Simulation summary

With HSE, we obtain for Na2CaWF8 (Pmmm) a largest sphere-integrated W moment magnitude of 1.04 μB.
Calculations on Y2BiOsO8 (Cmmm) with HSE yield a largest sphere-integrated Os moment magnitude of 0.72 μB.
With HSE, we obtain for Rb5As2Br2 (Cmce) a largest sphere-integrated As moment magnitude of 0.15 μB.
With HSE, we obtain for CaMn(BO3)2 (R-3) a largest sphere-integrated Mn moment magnitude of 2.67 μB.
Calculations on BaCe3S6 (P21/m) with HSE yield a largest sphere-integrated Ce moment magnitude of 0.97 μB.
With HSE, we obtain for Rb2NaNiF6 (I4/mmm) a largest sphere-integrated Ni moment magnitude of 0.84 μB.
With HSE, we obtain for FeSb2O4 (P42/m) a largest sphere-integrated Fe moment magnitude of 3.44 μB. In the lab, FeSb2O4 (P42/mbc) shows an ordered moment of 3.8 μB (for Fe, roughly, at 4.2 K, by neutron diffraction, on a powder).
Calculations on NaCuCl3 (P-1) with HSE yield a largest sphere-integrated Cu moment magnitude of 0.65 μB and a largest sphere-integrated Cl moment magnitude of 0.15 μB.
With HSE, we obtain for MnTi3Sn2(PO4)6 (R3) a largest sphere-integrated Mn moment magnitude of 4.19 μB.
Calculations on Fe9(PO4)8 (P-1) with HSE yield a largest sphere-integrated Fe moment magnitude of 4.02 μB and a largest sphere-integrated O moment magnitude of 0.18 μB.
Calculations on AgB2O4 (I-42d) with HSE yield a largest sphere-integrated Ag moment magnitude of 0.54 μB.
With HSE, we obtain for Ca3Mn2Ir2O12 (P1) a largest sphere-integrated Mn moment magnitude of 2.93 μB, a largest sphere-integrated Ir moment magnitude of 0.89 μB and a largest sphere-integrated O moment magnitude of 0.28 μB.